K2Mg2SbP (space group Imma); rev-vdW-DF2 (remark: doubtful); harmonic mean of the directional hole effective masses 0.637 m_e
Li3In2 (space group R-3m); DFT (PBEsol); formation energy per atom -0.3 eV atom⁻¹ [measured: formation enthalpy = -130.5 kJ/mol (298 K, solution calorimetry in liquid tin)]
RbNi4O8 (space group Cmcm); r2SCAN+rVV10; volume per atom 14 Å^3/atom
SrAu2Sn2 (space group P4/nmm); DFT (r2SCAN); mass density 9.48 g/cm^3; energy relative to competing phases -31 meV/atom; E_coh 3.62 eV atom⁻¹; DOS(E_F) 0.36 per eV per atom